First-principles data

compound & symmetry & system & functional & theoretical direct band gap [eV] & measured \\
\hline
BaSrHfSnO6 & Pmmm & - & hybrid DFT (HSE06) & 4.865 & - \\
InGaAl2Sb4 & P-42m & - & HSE06@PBE & 0.839 & - \\
CaO & - & at 3 GPa & GW (G₀W₀@PBE) & 6.388 & CaO (NaCl type, Fm-3m) at ambient pressure: smallest direct gap 6.88 eV (single crystal, 2 K, direct gap at X point) \\
sinoite (Si2N2O) & - & at 12 GPa & HSE06@PBE & 7.508 & - \\
beta-Li3N & P63/mmc & +1.5% uniaxial strain along [1-100] & PBE+D4 & 2.207 & - \\
Janus SnSSe & P3m1 & +3% biaxial strain in the (0001) plane & r²SCAN+D3(BJ) & 1.127 & - \\
tetragonal Zn2SSe & P-4m2 & - & PBE0@PBE & 3.490 & - \\
AlH3 & R-3c & - & revPBE+D3(BJ) & 3.066 & optical gap 3.72 eV (powder, UV-vis diffuse reflectance absorption edge) \\